r²SCAN+rVV10 gives Cs2TiI2Br4 [I4/mmm] a minimum Ti–Br interatomic distance of 2.51 angstrom, a minimum Ti–I interatomic distance of 2.78 angstrom and a minimum Cs–Br interatomic distance of 3.85 angstrom.

r2SCAN predicts that V3WFe2 [P4/mmm] has a Drude plasma energy ħΩ_p of 5.05 eV, a root mean square (RMS) electron velocity on the Fermi surface of 4.28 ×10⁵ m/s, a resistivity–mean free path product (ρλ) of 8.89 ×10⁻¹⁶ Ω m², a smallest principal plasma frequency of 5.04 eV, a largest intraband plasma frequency of 5.06 eV and a ρ × λ (best axis) of 8.89 ×10⁻¹⁶ Ω m².

r2SCAN predicts that Al4SiO8 [C2/m] has a largest ω_LO among the polar modes of 994 cm^-1.

r2SCAN gives CdBeSe2 [I-42d] (T/K = 600) a phonon frequency at 50% of cumulative κ_lat (grain size 100 nm) of 44 cm^-1 and a phonon frequency at 90% of cumulative κ_lat (grain size 100 nm) of 156 cm^-1.

r2SCAN gives ScRh2Sb [P4/mmm] an imaginary part of the interband dielectric function at 3 eV of 13 and an imaginary part of the interband dielectric function at 5 eV of 12.

r²SCAN+rVV10 gives SrAg2GeS4 [Pmn21] an electron effective mass for density of states calculations of 0.23 m₀, a N_C (300 K) of 2.8e+18 per cm³, an energy separation between the two lowest conduction bands of 0.82 eV, an effective mass of holes of 0.92 m₀, a m_h* (DOS) of 1.2 m₀ and a valence band effective density of states N_v at room temperature of 3.1e+19 per cm³.

r2SCAN predicts that Ba3Ga2Ge4O14 [P321] has a ν of the strongest IR band of 685 cm^-1, an integrated intensity of the strongest infrared absorption band of 2404 km/mol, a total IR intensity of 14389 km/mol and a largest ω_LO among the polar modes of 830 cm^-1.

r²SCAN+rVV10 predicts that ThSe(100) with a Li(110) overlayer, fit 2 has a work of separation (WoS) of 0.857 J/m2, a closest atomic contact across the interface of 2.58 angstrom and a contact potential of 0.538 eV.

r2SCAN predicts that Mn2IrPt9 [P4/mmm] has a N(E_F) including spin-orbit coupling of 0.98 per eV per atom and a cohesive energy with SOC of 5.22 eV atom⁻¹.

r2SCAN predicts that Fe3Rh5 [Cmmm] has a Fermi-level density of states of 0.65 per eV per atom.

MACE-MPA-0 (machine-learned potential) gives 1T-palladium diselenide ([0001] axis strained uniaxially by +1%) (remark: without LO-TO splitting) a highest-frequency Γ mode without LO–TO splitting of 192 cm^-1. In experiments on unstrained PdSe2 (orthorhombic puckered pentagonal layered, Pbca), the highest zone-centre phonon is 271.5 cm⁻¹ (300 K, Raman).

r²SCAN+rVV10 predicts that PdAu2F6 [P-1] has an atomic volume of 14 A^3/atom.

PBEsol gives HfNi2Cu3 [Cmmm] a theoretical bandgap energy of 0.0 eV.

r2SCAN predicts that Ba2Au3Bi [Fmmm] has an atomic volume of 31 A^3/atom.

HSE06 predicts that NdHoZr2O7 [Imma] (remark: 4f levels left out) has a theoretical bandgap energy of 4.7 eV.

PBEsol predicts that nickel monosilicide (NiSi) [Pmmn] has a density of states within about 0.2 eV of the Fermi energy of 0.274 states/eV per atom and an average Fermi velocity of 5.909 10⁵ m/s.

rVV10 predicts that Cd3ZnSe2Te2 [R3m] has a heat of formation of -0.5 eV atom⁻¹.

HSE06 gives the complex formed by an aluminum-on-zirconium substitution and a tantalum-on-hafnium substitution in hafnium zirconate (HfZrO4) [Pc] (modeled as an ordered alloy) (remark: some electrons of Al_Zr–Ta_Hf(-5) may be the host's own; Al_Zr–Ta_Hf(-5) may not be converged) a total magnetic moment in charge state -5 of 1 μB.

r²SCAN+rVV10 gives AgSn2Bi3 [P3m1] a density ρ of 8.51 g/cc, a decomposition energy (negative if stable) of 62 meV/atom, an E_coh per atom of 2.90 eV atom⁻¹ and a total density of states (TDOS) at E_F of 0.24 per eV per atom.

r2SCAN predicts that La2VPt3Si4 [P-4m2] has a theoretical bandgap energy of 0.0 eV.

r2SCAN gives CuIn3P2S2 [P-4m2] a m_e* of 0.09 m₀.

DD-r²SCANH predicts that Mg3HgS3Se [Cm] has a theoretical minimum direct band gap of 3.174 eV.

LDA gives InGa3Al2As6 [Pmm2] an atomic volume of 23 A^3/atom.

r²SCAN+rVV10 predicts that Ta2Te3 [P63/mmc] (ISPIN = 1) has an atomic volume of 25 A^3/atom. In experiments on Ta2Te3 (C2/m), the volume is 25.83 Å³/atom (diffraction).